- MoH4CN2O4 (P2/c, Z = 6, 100 K, diffraction): cell volume V (measured) 723.1 Å³
- Ca2Pt3Ga (Y2Rh3Ge type, R-3m, hexagonal axes, 18 atoms per cell, single crystal, 298 K, single-crystal X-ray diffraction): cell volume V (measured) 333.6 Å³
- C8H10N2O3 (Cc, Z = 4, 223 K, diffraction): cell volume V (measured) 935.8 Å³
- Na2Si2O5 (Pna21, 36 atoms per cell, diffraction): cell volume V (measured) 470.4 Å³
- LaCoO3 (trigonal perovskite, R-3c, hexagonal axes, Z = 6): cell volume V (measured) 336.1 Å³
- UBi (NaCl type, Fm-3m, Z = 4, x-ray diffraction): cell volume V (measured) 257.3 Å³
- CuSbS2 (Pnma, Z = 4, powder XRD): cell volume V (measured) 331.2 Å³
- Lu2Ge2O7 (P43212, Z = 4): cell volume V (measured) 553.3 Å³